Within r2SCAN, elpasolite YNaRb2F6 is found to have a crystallographic density Dx of 3.83 g cm⁻³ and an energy of cohesion of 4.78 eV atom⁻¹.
BiCl3 (bismuth(III) chloride) (Pnma, #62) was studied in r2SCAN+rVV10, where its formation energy from the elements equals -1.22 eV atom⁻¹. Experiment gives BiCl3 (phase not stated) a formation enthalpy of -379 kJ/mol, or -0.982 eV/atom (298 K).
CaF2 (Fm-3m) was studied in r2SCAN, where its theoretical min. direct gap equals 8.328 eV. Measurements on CaF2 (Fm-3m) find a smallest direct gap of 12.1 eV (far-UV reflectance).
Within r2SCAN, HgGd3N (Pm-3m, #221) is found to have a formation energy from the elements of -0.96 eV atom⁻¹.